Within r2SCAN meta-GGA, the (11-20) surface of Zr6FeBi2 in P-62m is found to have a surface formation energy of 1.3 J m⁻².

A H monovacancy (V(H)) in C2H10N2O6P2Zn2 in P21/c, monoclinic (site 4e at 0.14 0.58 0.93) was studied in HSE06 hybrid DFT (remark: further charges may be stable), where its trap level Et − Ev (+/0) equals 3.00 eV, its trap depth Ec − Et (+/0) equals 4.10 eV, its trap level Et − Ev (0/-) equals 5.23 eV and its trap depth Ec − Et (0/-) equals 1.87 eV.

Cu6SnGe in P-6m2 was studied in SevenNet-0 (machine-learned potential), where its G_VRH equals 20.58 GPa, its E_Hill equals 58.31 GPa, its elastic constant C11 equals 135.8 GPa, its elastic constant C12 equals 99.21 GPa, its elastic constant C13 equals 104.4 GPa and its elastic constant C33 equals 168.5 GPa.

Zr4PdSi in P4/mcc, tetragonal was studied in r2SCAN meta-GGA, where its max. atomic moment equals 0.12 Bohr magnetons, its magnetisation μ0M equals 0.00 T, its modulus of the electron spin polarization P(EF) equals 0.00 % and its energy change from FM to the most stable non-FM ordering equals -5 meV per magnetic atom.

Within r²SCAN+rVV10, C10H18MgN12O6 in P-1, triclinic is found to have a bulk elastic modulus of 24 GPa.

Within r2SCAN meta-GGA, Na2BeSe2 in Ibam, orthorhombic is found to have a second-order elastic constant C44 of 14.4 GPa, a second-order elastic constant C55 of 22.3 GPa and a second-order elastic constant C66 of 17.9 GPa.

Within PET-OMAD-S (machine-learned potential), W3Ti in Pm-3n is found to have a bulk elastic modulus of 250 GPa.

Within r2SCAN meta-GGA, Al32O47 in P2 is found to have a formation energy from the elements of -3.3 eV/atom.

K4Ac3US8 in R-3m, rhombohedral was studied in r²SCAN+rVV10, where its effective mass of electrons in the (001) plane equals 0.57 m0 and its electron effective mass along the c axis equals 0.82 m0.

BaAuSn4 in Cmcm was studied in r2SCAN meta-GGA, where its L* equals 84, its a* equals -2, its b* coordinate in CIELAB colour space equals 0.00 and its C* value in CIELAB color space equals 2.

Na3BiSe3 in P213, cubic was studied in HSE06 hybrid DFT, where its computed bandgap energy equals 2.5 eV.

La2O2Se in P-3m1 (at 1 GPa) was studied in PET-OMat-S (machine-learned potential), where its cell volume per atom equals 21 Å3/atom. Experiment gives La2O2Se (P-3m1) at ambient pressure a volume of 20.44 Å³/atom (diffraction).

MnCo3 in I4/mmm, tetragonal was studied in r2SCAN meta-GGA, where its mean net atomic charge of Mn from Bader analysis equals 0.46 e and its mean net atomic charge of Co from Bader analysis equals -0.15 e.

Fe3Pd5 in Cmmm was studied in r2SCAN meta-GGA, where its bulk elastic modulus equals 180 GPa.

Within HSE06 hybrid DFT, Nb substituting for V (3-fold site) in Ba3V2O3S4 in P63 (1 in 4) is found to have a total spin magnetic moment of the cell of 3.999 Bohr magnetons and a largest local magnetic moment (spin contribution) of 1.875 Bohr magnetons.

W2InGaO8 in Imm2 (at 4.5 GPa) was studied in r2SCAN meta-GGA, where its cell parameter a equals 6.542 angstrom, its cell length b equals 6.548 angstrom, its lattice parameter c equals 6.222 angstrom, its volumetric mass density equals 8.477 g/cm^3, its average distance from each atom to its closest neighbor equals 1.951 angstrom and its smallest first-neighbour distance of oxygen equals 1.904 angstrom.

BiInTe in Pnma, orthorhombic was studied in r²SCAN+rVV10, where its second-order elastic constant C44 equals 21.8 GPa, its second-order elastic constant C55 equals 18.9 GPa and its second-order elastic constant C66 equals 20.9 GPa.

The (11-20) surface of NiPt in P3m1 (8.0 Å film) was studied in MEAM (force field), where its surface formation energy equals 2.0 J m⁻².

Within r2SCAN meta-GGA, Ta2FeRh in P4/mmm, tetragonal is found to have a tantalum 5d occupation number per atom of 4.0, an occupied Ta 5d band center relative to the Fermi level of -2.93 eV, an iron 3d occupation number per atom of 6.8, an occupied Fe 3d band center relative to the Fermi level of -2.38 eV, a rhodium 4d occupation number per atom of 8.2 and an occupied Rh 4d band center relative to the Fermi level of -3.56 eV.

Within r2SCAN meta-GGA, NaPt2S3 in P63mc is found to have a distance between the nearest platinum and sulfur atoms of 2.33 angstrom and a distance between the nearest sodium and sulfur atoms of 2.94 angstrom.

Pb3Nb2TiO9 in P-3m1, trigonal (on the lattice of Ba3Nb2TiO9) was studied in DFT (PBEsol), where its density of states N(E) averaged over approximately EF ± 0.4 eV equals 0.326 states/eV per atom, its G_VRH equals 52.23 GPa, its E_Hill equals 141.5 GPa, its elastic constant C11 equals 229.3 GPa, its elastic constant C12 equals 126.4 GPa and its elastic constant C13 equals 136.0 GPa.

Within HSE06 + spin-orbit coupling, TiRuGe in Ima2, orthorhombic is found to have a thermopower of the undoped material at 300 K assuming DOS-proportional scattering of 2 μV/K, a thermopower of the undoped material at 600 K assuming DOS-proportional scattering of 4 μV/K and a thermopower of the undoped material at 900 K assuming DOS-proportional scattering of -5 μV/K.

Y3O in P6322 was studied in r2SCAN meta-GGA, where its elastic constant C33 equals 127.1 GPa, its elastic constant C44 equals 38.87 GPa, its polycrystalline Poisson's ratio ν (Hill average) equals 0.260, its longitudinal wave velocity of the polycrystalline aggregate equals 4.845 km/s, its transverse acoustic velocity vT in polycrystalline form equals 2.758 km/s and its elastic-constant Debye temperature TD equals 319.1 K.

Within r²SCAN+U, AgCu2InF8 in I-4 is found to have a cell volume per atom of 13 Å3/atom.

TiIrSi in Pnma, orthorhombic was studied in r2SCAN meta-GGA, where its second-order elastic constant C44 equals 117 GPa, its second-order elastic constant C55 equals 125 GPa and its second-order elastic constant C66 equals 115 GPa.

Within r²SCAN+U, NiMnP2O7 in C2, monoclinic is found to have a linear strain along a (%) per 1% increase in volume of 0.34, a percentage b-axis strain at 1% volumetric strain of 0.39 and a percent c-axis strain at 1% volumetric strain of 0.32.

Within r2SCAN meta-GGA, LaTa7O19 in P-6c2, hexagonal (at 300 K) is found to have a 50% quantile of the κL-weighted phonon frequency distribution of 38 cm⁻¹.

Within HSE06 hybrid DFT, BaNd2S4 in Pnma, orthorhombic (remark: 4f levels left out) is found to have a computed bandgap energy of 2.5 eV.

Within r²SCAN+rVV10, C24H32N8O6S2 in P-1, triclinic is found to have an average electron effective mass of 19.00 m0.

Ta4AlC3 in P63/mmc, hexagonal was studied in BLYP, where its formation energy from the elements equals -0.4 eV/atom.

Within r²SCAN+rVV10, Sn3Se2S in Pnma, orthorhombic is found to have a bulk elastic modulus of 31 GPa.

Within HSE06 + spin-orbit coupling, valence-band holes in SrZnSi in P63/mmc, hexagonal is found to have a thermoelectric power (TEP) at 900 K with doping of 1e+18 per cubic centimetre of 1 μV/K, a thermoelectric power (TEP) at 900 K with doping of 1e+20 per cubic centimetre of 12 μV/K and a thermoelectric power (TEP) at 900 K with doping of 1e+21 per cubic centimetre of 47 μV/K.